DFT results

ZnIrNi$_{3}$ (space group P2$_{1}$/c) by r²SCAN → volume 11.8 Å³ per atom
BiLi$_{3}$Se$_{4}$ (space group I-42m) by r²SCAN → volume 25.9 Å³ per atom
IrCa$_{2}$Ba (space group Cmcm) by r2SCAN+rVV10 → volume 32.7 Å³ per atom
Cu$_{2}$Sn$_{3}$Al (space group Fmm2) by optB86b-vdW → volume 19.5 Å³ per atom
Ta$_{2}$ZnO$_{6}$ (space group C2/m) by r²SCAN → volume 12.2 Å³ per atom [observed: Ta2ZnO6 (Pbcn): volume 11.32 Å³/atom (diffraction)]
InSbO$_{2}$ (space group P6$_{3}$/mmc) by SevenNet-0 (machine-learned potential) → volume 16.6 Å³ per atom
Zn$_{6}$Ca$_{2}$Sr (space group P6/mmm) by r²SCAN → volume 22.6 Å³ per atom
Cu$_{2}$Zr$_{4}$C (space group Fd-3m) by r²SCAN → volume 17.0 Å³ per atom